Simulation summary

crystal & symmetry & case & experimental value & functional & remark & result \\
\hline
trigonal Be$_3$CuRh$_2$ & P$\bar{3}$m1, #164 & - & - & DFT-r2SCAN & - & atomic volume 10.2 A^3/atom \\
cubic Ta & Im$\bar{3}$m, #229 & +1% biaxial strain in the (001) plane & unstrained Ta (Im-3m): volume = 18.06 Å³/atom (diffraction) & spline MEAM (force field) & - & atomic volume 18.5 A^3/atom \\
KCdAs & P63/mmc & - & - & DFT-r2SCAN & - & mass density 4.21 g/cm³; energy relative to competing phases 20 meV atom⁻¹; atomisation energy per atom 2.14 eV atom⁻¹ \\
orthorhombic Ga$_2$ZnO$_4$ & Pbam, #55 & - & Ga2ZnO4 (spinel, Fd-3m): density = 6.17 g/cm³ (single crystal) & DFT-r2SCAN & - & mass density 5.89 g/cm³; energy relative to competing phases 134 meV atom⁻¹; atomisation energy per atom 4.52 eV atom⁻¹ \\
orthorhombic NpCuCsSe$_2$S & Cmcm, #63 & - & - & DFT-r2SCAN & - & bulk modulus B 33 GPa \\
Al2TeS4 & P42/mnm & - & - & r2SCAN+rVV10 & - & mass density 3.07 g/cm³; energy relative to competing phases 31 meV atom⁻¹; atomisation energy per atom 4.05 eV atom⁻¹ \\
rhombohedral YTlTe$_2$ & R$\bar{3}$m, #166 & - & - & r2SCAN+rVV10 & - & net spin moment 0.00 μB/atom \\
Fe2TaGa & Fm-3m & - & - & DFT-PBE & - & net spin moment 0.00 μB/atom \\
tetragonal CaNaAs & P4/nmm, #129 & - & - & DFT-PBEsol & doubtful: the cell is unstable against strain in DFT & stiffness matrix element C11 45.57 GPa; stiffness matrix element C12 0.22 GPa; stiffness matrix element C13 21.12 GPa; stiffness matrix element C33 39.52 GPa; stiffness matrix element C44 -8.28 GPa \\
orthorhombic W$_2$TaTi & Cmm2, #35 & - & - & DFT-PBEsol & without LO-TO splitting & highest optical phonon frequency at Γ 225 cm⁻¹ \\
perovskite FeSrO$_3$ & - & - & saturation moment per atom = 0.7 μB (in a saturating field, 4 K, pulsed-field magnetization along [111]) & DFT-PBE & - & net spin moment 0.69 μB/atom \\
rhombohedral Li$_5$NCl$_2$ & R$\bar{3}$m, #166 & - & - & r2SCAN+rVV10 & - & Brillouin figure (n⁷p²/ρv)_max 81.6 10⁻⁹ m² s/kg; dn_avg/dP 5.44 10⁻³ per GPa; largest stress-optical coefficient 7.3 per TPa; largest longitudinal-mode acousto-optic figure of merit 1.29 10⁻¹⁵ s³/kg \\